## TlLuS$_{2}$ (R3m, rhombohedral)
r2SCAN+rVV10 results
net magnetic moment: 0.00 μB per atom

## ZrAl3C3 (P63/mmc)
r2SCAN+rVV10 results
highest plasma frequency of any direction: 5.16 eV
difference between the highest and the lowest plasma frequency: 4.16 eV

## AmIn (P4/mmm, tetragonal)
r2SCAN meta-GGA results
bulk modulus: 41 GPa

## HfBr$_{3}$ (P6$_{3}$/mcm, hexagonal)
r2SCAN+rVV10 results
density: 5.82 g/cm³
energy above competing phases: 8 meV/atom

## 3C-SiC, uniaxial [110] strain of -1%
GFN1-xTB (tight binding) results
hole mass (harmonic mean over directions): 0.726 m_e
energy relative to the unstrained cell: 1.245 meV/atom
uniaxial stress, positive in tension: -3.566 GPa
observed: unstrained SiC (3C, F-43m): hole mass = 0.45 m_e

## HAsOBr2 (P-1)
r2SCAN+D4 results
net magnetic moment: 0.00 μB per atom

## Zn$_{3}$Al (I4/mmm, tetragonal), (112) slab
r2SCAN+rVV10 results
work function: 4.18 eV

## TlCaCl$_{3}$ (Pnma, orthorhombic)
r2SCAN+rVV10 results
formation energy: -2.18 eV per atom

## BaAuZnSb$_{2}$ (I-4m2, tetragonal)
r2SCAN+rVV10 results
calculated band gap: 0.00 eV

## Rb$_{6}$Po$_{2}$S (I4/mmm, tetragonal)
r2SCAN+rVV10 results
volume: 48.2 Å³ per atom

## BaAl$_{2}$S$_{4}$ (Ama2, orthorhombic)
HSE06 hybrid DFT results
calculated least direct gap: 4.75 eV
observed: BaAl2S4 (cubic, Pa-3): band gap = 4.1 eV

## TlAlO$_{2}$ (R32, rhombohedral)
r2SCAN, with polar phonons by Feynman's polaron results
mass of the electrons' large polaron: 1.055 mₑ
mass of the holes' large polaron: 4.051 mₑ

## t-ZrO$_{2}$, +3% biaxial strain parallel to (001), zero out-of-plane strain
rVV10 results
calculated smallest direct gap: 3.605 eV
observed: ZrO2 (tetragonal, P42/nmc): smallest direct gap = 5.87 eV (film, nanostructure, 5 nm layers in Al2O3 nanolaminate, Al2O3 absorption subtracted, optical transmission and reflection)

## Rb$_{2}$CaHfSe$_{4}$ (C2/m, monoclinic)
DFT (PBEsol) results
calculated smallest direct gap: 0.977 eV

## zinc-blende SrO (F-43m)
HSE06 hybrid DFT results
volume: 21.7 Å³ per atom
observed: SrO (Fm-3m): volume = 17.01 Å³/atom (diffraction)

## ordered Sc$_{3}$Ga$_{0.5}$Al$_{0.5}$ (P-6m2, hexagonal)
DFT (PBE) results
formation energy: -0.30 eV per atom

## Li$_{4}$Ba$_{3}$As$_{4}$ (Immm, orthorhombic)
DFT (PBE) results
density: 4.56 g/cm³
cohesive energy: 3.13 eV/atom
states at Fermi level: 0.04 per eV per atom

## zinc-blende BP (F-43m, cubic), uniaxial [111] strain of -1.5%
DFT (PBEsol) results
volume: 11.4 Å³ per atom
observed: unstrained BP (F-43m): volume = 11.77 Å³/atom (diffraction)

## W$_{4}$MnFeB$_{4}$ (P4/m, tetragonal)
r2SCAN with spin-orbit coupling, self-consistent results
self-consistent anisotropy constant K in r2SCAN: -1.80 MJ/m³
self-consistent anisotropy energy per magnetic atom in r2SCAN: -0.592 meV

## β-Mg$_{2}$Si, -0.8% (001) biaxial strain
GW (G0W0@PBE) results
calculated band gap: 0.50 eV
observed: unstrained Mg2Si (Fm-3m): band gap = 0.77 eV (extrapolated to 0 K)

## CsCl-type MgPd, -1% (001) biaxial strain
DFT (PBEsol) results
density of states within about 0.2 eV of the Fermi level: 0.405 states/eV per atom
Drude plasma energy (mean over directions): 7.305 eV
Drude plasma energy (in the basal plane): 6.996 eV
Drude plasma energy (along c): 7.886 eV
resistivity times mean free path, ρλ (mean over directions): 8.490 10⁻¹⁶ Ω m²
resistivity times mean free path, ρλ (in the basal plane): 8.582 10⁻¹⁶ Ω m²

## CsAlF$_{4}$ (C2/c, monoclinic)
r2SCAN meta-GGA results
density: 3.72 g/cm³
energy above competing phases: 39 meV/atom
cohesive energy: 4.91 eV/atom

## LiInSe$_{2}$ (R-3m, rhombohedral)
r2SCANh results
calculated least direct gap: 2.06 eV
density: 5.39 g/cm³
energy above competing phases: 72 meV/atom
observed: LiInSe2 (Pna21): band gap = 2.83 eV (300 K, UV-vis-NIR transmission); LiInSe2 (orthorhombic, Pna21): density = 4.47 g/cm³

## zinc-blende ZnS, uniaxial [001] strain of -1.6%
Stillinger-Weber (force field) results
volume: 19.7 Å³ per atom
observed: unstrained ZnS (F-43m): volume = 20.51 Å³/atom (diffraction)